Calculated properties

formula	symmetry	system	functional	remark	formation energy from the elements [eV/atom]	measured
trigonal Ag2AlO2	P-3m1	-	DFT-r2SCAN	-	-1.71	-
tetragonal Na4ZrMo4O16	I41/a	-	DFT-r2SCAN	-	-2.40	-
tetragonal Li2CdI4	I-4	-	r2SCAN+rVV10	-	-1.07	-
rhombohedral strontium hexafluorosilicate	R-3	-	DFT-r2SCAN	-	-3.78	-
Rb3Tb2TmTe6	C2/m	-	r2SCAN+rVV10	-	-1.65	-
orthorhombic Sr3GaSn2	Pnma	-	DFT-r2SCAN	-	-0.68	-
tetragonal Ta3Mo4	I4/mmm	-	DFT (LDA)	doubtful: it includes the strain energy of another functional's geometry	-0.18	-
monoclinic CoGa2Cl8	C2/c	-	r2SCAN+U+rVV10	-	-1.24	-
orthorhombic Nb3P4	Immm	-	optB86b-vdW	-	-0.26	-
TlMgTeI	P3m1	-	r2SCAN+rVV10	-	-0.82	-
Sc3MgO	P3m1	-	DFT-r2SCAN	-	-1.24	-
orthorhombic Ca2Pb4Te3Se3	Pmmm	1:1 superlattice	DFT (LDA)	doubtful: it includes the strain energy of another functional's geometry	-0.85	-
monoclinic CuV5O12	C2	-	DFT-HSE06	-	-2.28	-
In2SiS5	P-1	-	r2SCAN+rVV10	-	-0.71	-
tetragonal Hf4CuGa	P4/mcc	-	DFT-HSE06	doubtful: it includes the strain energy of another functional's geometry	-0.21	-
Na2SnGeCl6	R3	-	DFT-HSE06	-	-1.35	-
tetragonal Sr2RuRhGe2	P-4m2	-	DFT-HSE06	doubtful: it includes the strain energy of another functional's geometry	-0.69	-
Sc3RuGa3Sn2	P-62m	-	DFT-r2SCAN	-	-0.61	-
tetragonal La4CuZn3	P4/mmm	-	DFT-r2SCAN	-	-0.27	-
hexagonal TiNiGa	P-62m	-	AM05	doubtful: it includes the strain energy of another functional's geometry	-0.60	-
tetragonal LaGa6	P4/nbm	-	DFT-r2SCAN	-	-0.41	-
YVO3	Pnma	-	DFT-HSE06	-	-3.28	-
tetragonal SrZn2AlGe	I4mm	-	DFT-r2SCAN	-	-0.38	-
trigonal Sn2As2Se5	P-3m1	P-3m1 configuration, 14% heteroatomic pairs	rev-vdW-DF2	-	-0.24	-
orthorhombic GeSbTe	Pnna	-	r2SCAN+rVV10	-	-0.01	-
cubic MgTiCu4	F-43m	-	DFT (LDA)	doubtful: it includes the strain energy of another functional's geometry	-0.07	-
tetragonal LiCu2SbS4	I-42m	-	DFT-HSE06	-	-0.54	-
rhombohedral NbVRu3Ge2	R3m	1:1 superlattice	vdW-DF2	doubtful: it includes the strain energy of another functional's geometry	-0.15	-
trigonal Ta2TiSi2C5	P3m1	P3m1 configuration, 10% heteroatomic pairs	DFT-PBEsol	-	-0.03	-
hexagonal Cu3Au	P63/mmc	-	DFT-r2SCAN	-	-0.03	Cu3Au (Pm-3m): formation enthalpy = -29 kJ/mol, or -0.074 eV/atom (320 K)
orthorhombic PbZn3SeTe3	Pmm2	-	PET-MAD-S 1.6 (machine-learned potential)	-	-0.52	-
monoclinic Mg2Si2PSb2As	C2	-	r2SCAN+rVV10	-	-0.24	-